Simulation summary

compound, symmetry, system, lab value, method, result
Ru6Al5P, "Immm, orthorhombic", "Al_{Ru}^{0} (next to 6 Al, 2 P and 6 Ru), supercell size: 24 atoms", -, DFT-r2SCAN, density of electronic states g(E) within roughly 0.4 eV on either side of the Fermi level 0.259 states/eV per atom
AgPd(CO3)2, "P-1, triclinic", -, -, r2SCAN shifted to the HSE06 gap, refractive index at 589 nm at 9° to the c axis 3.21; n(589 nm) at 44° from the b axis 3.65; refractive index at 589 nm in a direction 17° from the a axis 3.99
magnesium sesquicarbide, "C2/m, monoclinic", at T = 300 K, -, DFT-r2SCAN, grain-interior phonon thermal conductivity parallel to a at 100 nm grain size 11 W/(m K); lattice thermal conductivity along the b axis within a single 100 nm grain 9.0 W/(m K); κL ∥ c (within one 100 nm grain) 9.8 W/(m K)
LiCa2SiN3, "P2_1/c, monoclinic", -, -, DFT-r2SCAN, ε(0) 15.2
USbSe4, "C2/m, monoclinic", -, -, r2SCAN+rVV10 shifted to the HSE06 gap, calculated excess of the optical onset over the energy gap 0.17 eV; direct absorption onset at α = 10 μm⁻¹ 2.11 eV; α at 589 nm (direct transitions only) 9.8 per μm; theoretical maximum power conversion efficiency of a 0.5 μm thick solar cell from direct absorption 27.6 %
Mo8Ga40C, "R-3, rhombohedral", -, -, DFT-r2SCAN, N_4d(EF) of Mo in states/(eV·Mo atom) 0.67; N_4s(EF) of Ga in states/(eV·Ga atom) 0.048; N_4p(EF) of Ga in states/(eV·Ga atom) 0.25; N_2p(EF) of C in states/(eV·C atom) 0.17
sodium zirconium phosphate, "R-3c, rhombohedral", -, -, DFT-r2SCAN, electron Fröhlich parameter αe 10.3; Fröhlich polaron coupling constant for holes 5.23; hole-polaron binding energy Eb 426 meV; mean LO phonon frequency ωLO 75 meV
CeZnCd, "P6_3/mmc, hexagonal", -, -, DFT-PBEsol, net magnetization 0.29 μ_B/atom
"interface of KTaO3 with LaY0.5Al0.5O3, strained to SrSnO3 (001)", -, -, -, a dielectric-dependent hybrid with spin–orbit coupling, valence band step from the second layer to the first layer 0.069 eV; calculated bandgap of the first layer 3.658 eV; calculated bandgap of the second layer 6.692 eV
CdAlSbSe, "R3m, rhombohedral", -, -, r2SCAN+rVV10, "κL along a at room temperature (BTE, r2SCAN) 9.37 W/(m K); phonon thermal conductivity along b at room temperature from r²SCAN Boltzmann transport calculations 9.37 W/(m K); κL along c at room temperature (r2SCAN-BTE) 7.72 W/(m K); κ-weighted median phonon MFP (r2SCAN, BTE, 300 K) 71.8 nm; average LTC at room temperature excluding isotope scattering, from r2SCAN Boltzmann transport calculations 9.01 W/(m K); fractional four-phonon contribution to the inverse lifetime of heat-carrying phonons at room temperature from Boltzmann transport theory at the r2SCAN level 19.0 %"
Pd6ZnBi, "P4/mmm, tetragonal", -, -, DFT-r2SCAN, 11 component of the elastic stiffness tensor in Voigt notation 184 GPa; 12 component of the elastic stiffness tensor in Voigt notation 142 GPa; 13 component of the elastic stiffness tensor in Voigt notation 142 GPa; 33 component of the elastic stiffness tensor in Voigt notation 181 GPa; 44 component of the elastic stiffness tensor in Voigt notation 62.6 GPa; 66 component of the elastic stiffness tensor in Voigt notation 56.4 GPa
CsLiSO4, Pnma, -, "a = 8.809, b = 5.449, c = 9.444 Å (diffraction, on the paper's own axes)", r2SCAN+rVV10, a-axis length 8.480 Å; b lattice parameter 5.422 Å; cell parameter along the c axis 9.529 Å
AgAl3As2Te2, "P-4m2, tetragonal", -, -, DFT-HSE06, calculated direct band gap 1.64 eV; calculated electronic band gap Eg with SOC included 1.47 eV
Ba3Al2P4, "Pnma, orthorhombic", at T = 600 K, -, r2SCAN+rVV10, lattice heat conductivity 1.0 W/(m K); lattice thermal conductivity κ_pure of isotopically pure material 1.0 W/(m K); lattice thermal conductivity including grain-boundary scattering (100 nm grains) 0.78 W/(m K); lattice thermal diffusivity 0.67 mm²/s; CV/V 1.50 MJ/(m³ K); heat-capacity-weighted mean anharmonic linewidth relative to frequency (%) 4.2
delafossite SmCuO2, -, -, -, DFT-HSE06, largest single-site spin moment (m_max) 5.019 μ_B
RbKZrBr6, "P-31c, trigonal", -, -, r2SCAN+rVV10, electron band mass 14.00 m_0
Ba2Ru3O8, "C2/m, monoclinic", -, -, r2SCAN and HSE06, centre of the most intense infrared absorption band 482 1/cm; band strength A of the most intense IR absorption 3930 km/mol; total integrated IR intensity 12376 km/mol; highest polar longitudinal optical phonon frequency 670 1/cm
CsK2Sr2Cl7, "C2/m, monoclinic", -, -, r2SCAN+rVV10, "m*h,b 4.3 m_0; hole band mass in a direction inclined at 11° to [100] 16 m_0; hole effective mass at 11 degrees from the direction perpendicular to the ab plane 25 m_0"
KGaPo2, "I4/mcm, tetragonal", -, -, r2SCAN+rVV10, Vzz(K) 1.56 ×10²¹ V/m²; K quadrupolar asymmetry parameter ηQ 0.00; magnitude of e²qQ/h at the K site 2.27 MHz; maximum potassium nuclear quadrupole resonance (NQR) frequency 1.13 MHz; Vzz(Ga) -0.76 ×10²¹ V/m²; Ga quadrupolar asymmetry parameter ηQ 0.00
CoPtTeO6, "P4_2nm, tetragonal", -, -, r2SCAN+U, electron band mass 0.60 m_0
ScNb3O6, "P6_322, hexagonal", -, -, "r2SCAN with the gap of HSE06, with independent particles", Im(ñ) of the film at 365 nm 1.16; n_film(365 nm) 3.58
LiAl5Se8, "P-42m, tetragonal", -, -, r2SCAN+rVV10, cell volume per atom 24.1 Å³ per atom
MgPt2In3, "Pmc2_1, orthorhombic", -, -, DFT-r2SCAN, ⟨q_Bader⟩(Mg) 1.60 e; ⟨q_Bader⟩(Pt) -1.57 e; ⟨q_Bader⟩(In) 0.52 e
La2Ru5Si4, "Fmmm, orthorhombic", -, -, DFT-r2SCAN, cell volume per atom 17.6 Å³ per atom